First-principles data

In2Cu4MnMg in P4/mmm by DFT-r2SCAN → energy above hull 46 meV/atom, cohesive energy 3.23 eV/atom, states at Fermi level 0.25 per eV per atom, unenhanced Sommerfeld coefficient 4.80 mJ/(mol K²), density 7.69 g/cm³
CoMnAs2 in P-3m1 by DFT-r2SCAN → energy above hull 3 meV/atom, cohesive energy 3.76 eV/atom, states at Fermi level 0.32 per eV per atom, unenhanced Sommerfeld coefficient 2.96 mJ/(mol K²), density 7.09 g/cm³
Hf2AlC MAX phase in P63/mmc, element: Al by r²SCAN, harmonic, at constant volume → harmonic heat capacity at 298 K by r2SCAN 83.6 J/(mol K)
InCu2BiSe4 in I-42m by r²SCAN+rVV10 → vibrational entropy (50 K) 74.4 J/(mol K), vibrational entropy (100 K) 159.2 J/(mol K), vibrational entropy (200 K) 276.8 J/(mol K), vibrational entropy (298 K) 352.0 J/(mol K), vibrational entropy (600 K) 488.8 J/(mol K), vibrational entropy (1000 K) 590.4 J/(mol K)
BaCaNb2B8 in Immm by PBEsol+DMFT → electronic heat capacity coefficient γ 10.75 mJ/(mol K²)
zinc blende gallium mononitride (GaN) by DFT-PBEsol → mean linear thermal expansion coefficient at 300 K 3.865 10⁻⁶/K, mean Grüneisen parameter at 300 K 0.842, heat capacity at constant pressure at 300 K 35.60 J/(mol K), entropy at 298.15 K 32.90 J/(mol K) [measured: GaN (P63mc): heat capacity = 36 J/(mol K), standard entropy = 36.5 J/(mol K) (powder, 298 K, heat-capacity calorimetry); GaN (hexagonal, P63mc): linear thermal expansion coefficient = 5.59 10⁻⁶/K (used for in-plane mismatch)]
TaNb2Ru5B2 in P4/mbm by DFT-r2SCAN → energy above hull 0.0 meV/atom, cohesive energy 7.02 eV/atom, states at Fermi level 0.19 per eV per atom, unenhanced Sommerfeld coefficient 4.5 mJ/(mol K²), density 11.18 g/cm³, formation energy with spin-orbit coupling -0.556 eV/atom
MgS in F-43m by DFT-r2SCAN → isochoric heat capacity (50 K) 8.0 J/(mol K), isochoric heat capacity (100 K) 21.2 J/(mol K), isochoric heat capacity (200 K) 37.6 J/(mol K), isochoric heat capacity (298 K) 43.6 J/(mol K), isochoric heat capacity (600 K) 48.2 J/(mol K), isochoric heat capacity (1000 K) 49.2 J/(mol K) [measured: MgS (Fm-3m): heat capacity = 45.6 J/(mol K) (298.15 K, evaluated compilation)]
NbFeNi2O6 in R3 by r²SCAN+U → isochoric heat capacity (50 K) 19 J/(mol K), isochoric heat capacity (100 K) 70 J/(mol K), isochoric heat capacity (200 K) 151 J/(mol K), isochoric heat capacity (298 K) 192 J/(mol K), isochoric heat capacity (600 K) 232 J/(mol K), isochoric heat capacity (1000 K) 243 J/(mol K)
BaGe2 in Pnma by DFT-r2SCAN → vibrational entropy (50 K) 24.3 J/(mol K), vibrational entropy (100 K) 57.9 J/(mol K), vibrational entropy (200 K) 102.6 J/(mol K), vibrational entropy (298 K) 130.8 J/(mol K), vibrational entropy (600 K) 182.1 J/(mol K), vibrational entropy (1000 K) 220.2 J/(mol K)
TaHf3N in Pm-3m by DFT-PBEsol → lowest optical phonon at the zone centre (negative if imaginary) 121.5 cm⁻¹, mean linear thermal expansion coefficient at 300 K 5.577 10⁻⁶/K, mean Grüneisen parameter at 300 K 1.393, heat capacity at constant pressure at 300 K 113.40 J/(mol K), entropy at 298.15 K 169.40 J/(mol K)
Bi3Ba5 in P63/mcm by r²SCAN+rVV10 → isochoric heat capacity (50 K) 146.4 J/(mol K), isochoric heat capacity (100 K) 183.2 J/(mol K), isochoric heat capacity (200 K) 195.2 J/(mol K), isochoric heat capacity (298 K) 197.6 J/(mol K), isochoric heat capacity (600 K) 199.2 J/(mol K), isochoric heat capacity (1000 K) 199.2 J/(mol K)
BiNiTeO6 in P-31c by r²SCAN+U → energy above hull 8 meV/atom, states at Fermi level 0.22 per eV per atom, unenhanced Sommerfeld coefficient 4.59 mJ/(mol K²), density 7.24 g/cm³, formation energy with spin-orbit coupling -1.159 eV/atom
GaCu2AgS4 in Pmn21, fixed AgCd2GaS4 cell by PBEsol+DMFT → electronic heat capacity coefficient γ 23.784 mJ/(mol K²)
NiTaB in Cmcm, 4 GPa by PBEsol+DMFT → electronic heat capacity coefficient γ 2.976 mJ/(mol K²)
scheelite LuNbO4 in I41/a by DFT-r2SCAN → vibrational entropy (50 K) 9.6 J/(mol K), vibrational entropy (100 K) 34.2 J/(mol K), vibrational entropy (200 K) 82.8 J/(mol K), vibrational entropy (298 K) 124.2 J/(mol K), vibrational entropy (600 K) 213.0 J/(mol K), vibrational entropy (1000 K) 285.6 J/(mol K)
Au2Pd2Ca5 in Cmce by DFT-r2SCAN → energy above hull 25 meV/atom, cohesive energy 3.53 eV/atom, states at Fermi level 0.54 per eV per atom, unenhanced Sommerfeld coefficient 11.43 mJ/(mol K²), density 5.85 g/cm³, formation energy with spin-orbit coupling -0.703 eV/atom
Mo2STe3 in P3m1, +1% biaxial strain in the (0001) plane by PBEsol+DMFT → electronic heat capacity coefficient γ 1.302 mJ/(mol K²)
PrKTe2 in R-3m by r²SCAN+rVV10 → isochoric heat capacity (50 K) 54.0 J/(mol K), isochoric heat capacity (100 K) 83.6 J/(mol K), isochoric heat capacity (200 K) 95.2 J/(mol K), isochoric heat capacity (298 K) 97.6 J/(mol K), isochoric heat capacity (600 K) 99.2 J/(mol K), isochoric heat capacity (1000 K) 99.6 J/(mol K)
amorphous Zr57Hf33Nb10 oxide by r²SCAN+rVV10 (remark: a learned potential made the glass) → vibrational entropy at 300 K 2.32 k_B per atom, zero-point energy 68.5 meV/atom
PtLaSi in P213 by DFT-r2SCAN → energy above hull 0.0 meV/atom, cohesive energy 6.00 eV/atom, states at Fermi level 0.46 per eV per atom, unenhanced Sommerfeld coefficient 3.30 mJ/(mol K²), density 8.94 g/cm³, formation energy with spin-orbit coupling -1.234 eV/atom
amorphous Si35Hf34La31 oxynitride with 29% N by r²SCAN+rVV10 (remark: a learned potential made the glass) → vibrational entropy at 300 K 2.36 k_B per atom, zero-point energy 76.5 meV/atom
Zn6Mn5Ge3N14 in P3 by r²SCAN, quasi-harmonic to first order, at constant pressure, with the electrons' part, if any → heat capacity at constant pressure at 300 K by r2SCAN 538 J/(mol K)
AlPt2Mg in P4/mmm by PET-OMAD-S (machine-learned potential) → lowest optical phonon at the zone centre (negative if imaginary) 90.54 cm⁻¹, mean linear thermal expansion coefficient at 300 K 11.60 10⁻⁶/K, mean Grüneisen parameter at 300 K 2.191, heat capacity at constant pressure at 300 K 93.72 J/(mol K), entropy at 298.15 K 128.72 J/(mol K)
Pb2AuRb in Cmcm, element: Au by a learned potential, harmonic, at constant volume, on a structure that the potential relaxed and DFT didn't → harmonic heat capacity at 298 K by a learned potential 98.8 J/(mol K)
sodalite-type Al6Sr4O12Te by r²SCAN, harmonic, at constant volume → harmonic heat capacity at 298 K by r2SCAN 414 J/(mol K)
MgTiCuIn, (110) film, about 11 Å thick by PBEsol+DMFT → electronic heat capacity coefficient γ 15.780 mJ/(mol K²)
Ta6ReTc in I4/mmm by DFT-r2SCAN → energy above hull 17 meV/atom, cohesive energy 8.00 eV/atom, states at Fermi level 0.56 per eV per atom, unenhanced Sommerfeld coefficient 10.56 mJ/(mol K²), density 16.71 g/cm³, formation energy with spin-orbit coupling -0.310 eV/atom
MnCoLaSr2O7 in Cm by r²SCAN+U → vibrational entropy (50 K) 17 J/(mol K), vibrational entropy (100 K) 68 J/(mol K), vibrational entropy (200 K) 181 J/(mol K), vibrational entropy (298 K) 274 J/(mol K), vibrational entropy (600 K) 463 J/(mol K), vibrational entropy (1000 K) 612 J/(mol K)
Zr2VS4Se2 in P3m1, at 2 GPa by PBEsol+DMFT → electronic heat capacity coefficient γ 18.378 mJ/(mol K²)
Ir7Rh in Fm-3m by DFT-r2SCAN → energy above hull 3 meV/atom, cohesive energy 6.92 eV/atom, states at Fermi level 0.92 per eV per atom, unenhanced Sommerfeld coefficient 17.36 mJ/(mol K²), density 21.25 g/cm³, formation energy with spin-orbit coupling -0.017 eV/atom
Tb2CuS2O12H4 in P21/c by DFT-r2SCAN → vibrational entropy (50 K) 25 J/(mol K), vibrational entropy (100 K) 90 J/(mol K), vibrational entropy (200 K) 223 J/(mol K), vibrational entropy (298 K) 336 J/(mol K), vibrational entropy (600 K) 598 J/(mol K), vibrational entropy (1000 K) 827 J/(mol K)